Computed values

Within r²SCAN+U, LiMnTiO$_{4}$ (space group C2/c) is found to have a cell volume per atom of 10.6 Å³/atom.
Within r²SCAN+rVV10, Ba$_{2}$ZnSb$_{2}$ (space group Cmc2$_{1}$) (temperature: 300 K) is found to have a size of cubic forces relative to harmonic forces in per cent for classical thermal motion of 20, a Γ$_{4ph}$ as a percentage of Γ$_{total}$ for heat-carrying phonons of 9 and an off-diagonal contribution to lattice thermal conductivity in percent of 17.
Within r2SCAN, CaY$_{2}$Mg$_{3}$ (space group P4/mmm) is found to have a ρλ along the worst axis of 20.0 ×10⁻¹⁶ Ω m².
Within HSE06, KYAs$_{2}$O$_{7}$ (space group C2) is found to have a calculated minimum direct energy gap of 5.87 eV and a calculated band-gap energy (incl. SOC) of 5.85 eV.
Li$_{2}$Mg[B$_{6}$O$_{7}$(OH)$_{6}$]$_{2}$·2H$_{2}$O (space group P-1) was studied in r²SCAN+rVV10, where its average electron effective mass equals 0.60 mₑ.
TiNi$_{2}$Si (space group Fm-3m) was studied in r2SCAN, where its lowest zone-center optical phonon frequency (negative if imaginary) equals 113.1 cm^-1.
Within PBEsol, CoNiFeCu (space group Pmm2) is found to have a cell volume per atom of 10.8 Å³/atom.
Within r2SCAN, PbSO$_{3}$ (space group Pnma) is found to have a cell volume per atom of 14.8 Å³/atom. As measured, PbSO3 (P21/m) has a volume of 14.77 Å³/atom (diffraction).